compound; space group; case; theory; remark; result; observed
Y₃PdPt; P1̄, triclinic; -; DFT (r2SCAN); -; "mean atoms-in-molecules (AIM) charge on Y 1.49 e; mean atoms-in-molecules (AIM) charge on Pd -2.04 e; mean atoms-in-molecules (AIM) charge on Pt -2.41 e"; -
C₇H₇FN₂S; P2₁/c, monoclinic; -; r2SCAN+rVV10; -; "m*_DOS (electrons) 7.0 m0; conduction band effective density of states Nc at 300 K 4.7e+20 cm^-3; energy of the next conduction band above the lowest one 0.00 eV; hole eff. mass 15 m0; effective hole mass for density of states calculations 12 m0; 300 K effective density of valence-band states NV 1.1e+21 cm^-3"; -
CrCoPt₂; P4/mmm, tetragonal; -; DFT (r2SCAN); -; "wavenumber shift per unit pressure of the highest-lying mode 2.5 cm-1/GPa; γi of the highest-frequency mode 1.93; minimum of −∂ln ωi/∂ln V over modes with ωi ≥ 50 cm-1 1.9; bulk modulus (K) 195 GPa"; -
4H-SiC; P6₃mc, hexagonal; Sc replacing C, growth environment in which the defect forms most readily, lattice site 2b (1/3, 2/3, 0.44); r2SCAN with HSE06 band edges; further charges may be stable; "defect formation energy at the valence band maximum (q = +3) 5.40 eV; defect formation energy at the valence band maximum (q = +2) 6.02 eV; defect formation energy at the valence band maximum (q = +1) 7.12 eV; defect formation energy at the valence band maximum (q = 0) 9.71 eV; defect formation energy at the valence band maximum (q = -1) 12.90 eV; defect formation energy at the valence band maximum (q = -2) 16.41 eV"; -
GeH; P3̄m1, trigonal; -; r2SCAN+rVV10; -; "shear modulus 19 GPa; Young's modulus E 45 GPa"; -
LaHPo; P6̄m2, hexagonal; Po monovacancy, at the allowed chemical potentials that minimize its formation energy; r2SCAN with HSE06 band edges; further charges may be stable; "defect formation energy at the valence band maximum (q = +2) -1.50 eV; defect formation energy at the valence band maximum (q = +1) -0.48 eV; defect formation energy at the valence band maximum (q = 0) 1.31 eV"; -
ZrTaC; P3m1; -; DFT (r2SCAN); -; average interband ε₂ between 800 and 2500 nm 27; -
Bi₄O₇; P1̄, triclinic; -; HSE12+SOC; -; calculated lowest direct band-gap energy E_dir 2.615 eV; band gap = 1.82 eV (powder, UV-vis diffuse reflectance)